First-principles data

r²SCAN gives BaZnSn (space group P63/mmc) a reflectance (450 nm) of 41 %, a reflectance (550 nm) of 34 %, a reflectance (633 nm) of 47 % and a reflectance (650 nm) of 49 %.
r²SCAN predicts that La4SiN2 (space group No. 63) has a wavelength (dip in reflectance) of 510 nm and a reflectance (dip in reflectance) of 35 %.
r²SCAN predicts that the tungsten diboride/germanium(110) metal-semiconductor junction has an interface energy of 1.90 J/m².
r²SCAN+rVV10 shifted to the HSE06 gap predicts that Cs2Ce2ZrSe6 (space group C2/m) has a calculated onset above band gap of 0.32 eV, an onset of direct absorption at 10 per μm of 4.63 eV, a direct absorption at 589 nm of 0.00 per μm and an efficiency of an ideal solar cell 0.5 μm thick by direct absorption of 4.4 %.
HSE06 predicts that RbNaTeF6 (space group P312) has a calculated least direct gap of 5.39 eV, a calculated band gap with spin-orbit coupling of 5.14 eV and a calculated least direct gap with spin-orbit coupling of 5.24 eV.
HSE06 predicts that Li2CdSn (space group Fm-3m) has a calculated band gap of 0.00 eV.
r²SCAN predicts that Sc3ZrN4 (space group I4/mmm) has a density of 5.09 g/cm³, an energy above competing phases of -4 meV/atom, a cohesive energy of 6.78 eV/atom and a states at Fermi level of 0.15 per eV per atom.
r²SCAN+rVV10 shifted to the HSE06 gap predicts that vanadium oxytrifluoride (VOF3) (space group No. 8) has a refractive index at 589 nm (at 37° from c) of 1.80, a refractive index at 589 nm (along b) of 1.89 and a refractive index at 589 nm (at 34° from a) of 1.99.
HSE06+SOC gives electrons in tetragonal BaTiO3 (space group P4mm) a Seebeck coefficient at 900 K (doping 1e+18 per cm³) of -666 μV/K, a Seebeck coefficient at 900 K (doping 1e+19 per cm³) of -468 μV/K, a Seebeck coefficient at 900 K (doping 1e+20 per cm³) of -273 μV/K and a Seebeck coefficient at 900 K (doping 1e+21 per cm³) of -101 μV/K.
r²SCAN with HSE06 band edges predicts that K on Ge's site in diamond-cubic Ge (space group Fd-3m) (remark: further charges may be stable) has a unpaired electrons (charge -1) of 0.00 and a unpaired electrons (charge -2) of 1.
r²SCAN gives TiPtSi (space group Pnma) a shear modulus of 105 GPa, a Young's modulus of 268 GPa, a Poisson ratio of 0.28, a density of 10.2 g/cm³, a hydrostatic bulk modulus of 203 GPa and a universal anisotropy index of 0.12.
HSE06 gives Na2(NH3)3BC3N3 (space group No. 36) a calculated band gap of 3.25 eV.
r²SCAN with HSE06 band edges gives Bi on Hf's site in Bi6HfO8(PO4)2 (space group C2) a zero phonon line (hole capture at charge -3) of 3.89 eV, a relaxation energy (hole capture at charge -3) of 0.83 eV, a mean phonon energy (hole capture at charge -3) of 44 meV, a classical barrier to nonradiative capture (hole capture at charge -3) of 2.79 eV, an emission peak if radiative (hole capture at charge -3) of 3.05 eV and an emission width at 300 K (hole capture at charge -3) of 0.54 eV.
AM05 gives calcium hexaboride (CaB6) (space group No. 221) a bulk modulus of 153 GPa. Experiment gives it a bulk modulus of 170 GPa (powder, synchrotron XRD in a diamond anvil cell at room temperature).
r²SCAN predicts that Sc2MgC (space group No. 166) has a field gradient Vzz (Sc) of 1.18 ×10²¹ V/m², a field gradient's asymmetry (Sc) of 0.00, a quadrupole coupling size (Sc) of 6.28 MHz, a highest NQR line (Sc) of 1.35 MHz, a field gradient Vzz (Mg) of -1.26 ×10²¹ V/m² and a field gradient's asymmetry (Mg) of 0.00.
r²SCAN predicts that LaY6In (space group P4/mmm) has a unscreened plasma energy of free electrons of 2.11 eV, a least unscreened plasma energy over polarisations of 1.98 eV, a lowest plasmon of 11.74 eV, a plasmonic quality −ε1/ε2 at 633 nm of 0.27, a sunlight absorbed by an opaque piece of 41 % and a daylight through a 10 nm film of 30 %.
WC predicts that CaLuRh2 (space group No. 65) has a density of states within about 0.4 eV of the Fermi level of 0.380 states/eV per atom.
r²SCAN gives KTl3(SeO3)2 (space group No. 12) an energy above hull of 12 meV/atom, a cohesive energy of 3.51 eV/atom, a density of 6.33 g/cm³ and a formation energy with spin-orbit coupling of -1.033 eV/atom.
r²SCAN predicts that Ag2Cr2PS6 (space group No. 12) has an electron density of states mass of 11 m_e, an effective density of conduction states at 300 K of 8.7e+20 per cm³, a distance to the next conduction band of its spin of 0.11 eV, a hole mass of 1.5 m_e, a hole density of states mass of 5.9 m_e and an effective density of valence states at 300 K of 3.6e+20 per cm³.
r²SCAN gives Ca2IrGa3 (space group P63/mmc) a quadrupole coupling size (Ga) of 38.2 MHz and a highest NQR line (Ga) of 19.2 MHz.
DD-r²SCANH gives SrInAlSe4 (space group P4/nbm) a calculated band gap of 3.04 eV.
r²SCAN+rVV10 gives Ba2Te2S5 (space group No. 2) a field gradient Vzz (Ba) of -4.10 ×10²¹ V/m², a field gradient's asymmetry (Ba) of 0.49, a quadrupole coupling size (Ba) of 23.4 MHz, a highest NQR line (Ba) of 12.2 MHz, a field gradient Vzz (Te) of -63.9 ×10²¹ V/m² and a field gradient's asymmetry (Te) of 0.38.
r²SCAN predicts that L12 ScPt3 has an energy of formation of -1.12 eV per atom. In experiments on it, the formation enthalpy is -380 kJ/mol, or -0.98 eV/atom.
PBEsol predicts that Pb3CdSSe3 (space group Imm2) has a hole mass (harmonic mean over directions) of 0.227 m_e.
r²SCAN gives LiBi4Nb3O14 (space group No. 15) a mean electron mass of 3.50 electron masses.
r²SCAN predicts that Sr3Mg2Zn (space group P4/mmm) has an energy of formation of -0.08 eV per atom.
DD-RSH-CAM predicts that a neutral N vacancy (next to 2 Ge and 1 Si) in SnGe4SiN8 (space group No. 82) (28-site supercell) (remark: doubtful: a hybrid seldom loses a moment, so this one has probably kept a false state from its start) has a calculated widest gap near the Fermi level of 1.901 eV, a calculated gap between filled and empty levels of 0.000 eV, a net spin moment of the cell of 0.000 μB and a largest spin moment on one atom of 0.000 μB.
phonons at Γ and the response to a field (r²SCAN+rVV10) predicts that Bi2SeS2 (space group Pnma) has a static permittivity, as AMSET was given it of 62.0 and a polar phonon's effective energy of 23 meV.
r²SCAN gives Sc6AlAs2Se3 (space group No. 12) a nearest neighbours (Sc–As) of 2.69 Å, a nearest neighbours (Sc–Se) of 2.73 Å and a nearest neighbours (Sc–Al) of 2.75 Å.
r²SCAN+rVV10 gives β-SnS (space group Cmcm) a hole mass (along c) of 0.061 m_e, a hole mass (along a) of 0.17 m_e and a hole mass (along b) of 0.62 m_e. Experiment gives SnS (orthorhombic, Pnma) a hole mass of 0.95 m_e (density-of-states) and a hole mass of 0.2 m_e (single crystal, in the basal plane, infrared free-carrier reflection).
PET-MAD-S 1.6+D3(BJ) (machine-learned potential) gives Na2Pt (space group No. 225) an energy of formation of 0.06 eV per atom.
r²SCAN predicts that Bi2ZnB2O7 (space group Pba2) has a mean Bader charge (Bi) of 2.00 e, a mean Bader charge (Zn) of 1.35 e, a mean Bader charge (B) of 2.42 e and a mean Bader charge (O) of -1.46 e.